r²SCAN predicts that hexagonal Na3Mg3CuPb2 (P-62m) has a formation energy per atom of -0.07 eV atom⁻¹.
In the lab, BaTiSe3 (P31c) shows a band gap of 0.2 eV (lowest absorption edge in polarised infrared transmission). HSE06 with spin-orbit coupling predicts that BaTiSe3 (Cmc21) has a calculated band gap of 0.12 eV.
r2SCAN+rVV10 predicts that hexagonal PaTcP (P63/mmc) has a calculated density of 11.09 g/cc, a formation energy ΔE_cp relative to the most competing phases of 127 meV per atom, an E_coh of 6.52 eV atom⁻¹ and a total DOS at the Fermi energy of 1.13 per eV per atom.
Measurements on Na (Im-3m) at ambient pressure find a volume of 37.98 Å³/atom (78 K, diffraction). WC gives body-centered cubic Na (under 2 GPa) a mean atomic volume of 30.8 A^3/atom.
r2SCAN, from the Fermi surface predicts that hexagonal CsOs3O9 (P6/mmm) has a ⟨ħω_p⟩ of 4.90 eV.
GGA-PBE predicts that tetragonal HfSiC2 (P-4m2) (ε_biax = +2% in the (001) plane) has a mean atomic volume of 13.6 A^3/atom.
r2SCAN+rVV10 gives tetragonal KRh2Te2 (I4/mmm) (treated as non-magnetic) a formation energy per atom of -0.51 eV atom⁻¹.
GGA-PBE gives rocksalt PbSe (Fm-3m) (ε_biax = -1.5% in the (111) plane) an E_strain of 3.066 meV per atom and a mean in-plane stress σ_∥ (positive = tensile) of -1.097 GPa.